DFT results

Li3AsSe4 (P-43m) by BEEF-vdW => bulk modulus B 27 GPa
CuZnSe2 (P3m1) by r²SCAN => bulk modulus B 70 GPa
Sr2N (Fd-3m) by r2SCAN+rVV10 => bulk modulus B 35 GPa [experimental value: Sr2N (R-3m): bulk modulus = 33 GPa (synchrotron powder XRD in a diamond-anvil cell at room temperature)]
SnBaTe (P-6m2) by PET-OMat-S (machine-learned potential) => bulk modulus B 28 GPa
Cr3N2 (I4/mmm) by r²SCAN => bulk modulus B 187 GPa
BeCN2 (I-42d) by GGA-PBEsol => bulk modulus B 108 GPa
C3H5BrN2O (P21/c) by r2SCAN+rVV10 => bulk modulus B 16 GPa
YSe (P63/mmc) by r²SCAN => bulk modulus B 84 GPa [experimental value: YSe (Fm-3m): bulk modulus = 82 GPa (powder, high-pressure energy-dispersive XRD)]
Mo8VTa3 (Immm) by r²SCAN => bulk modulus B 251 GPa
IrFeV6 (Pm-3) by PET-OMat-S (machine-learned potential) => bulk modulus B 221 GPa
Ba2BN2F (Pnma) by r²SCAN => bulk modulus B 62 GPa
MoZn3O6 (R3) by r²SCAN => bulk modulus B 97 GPa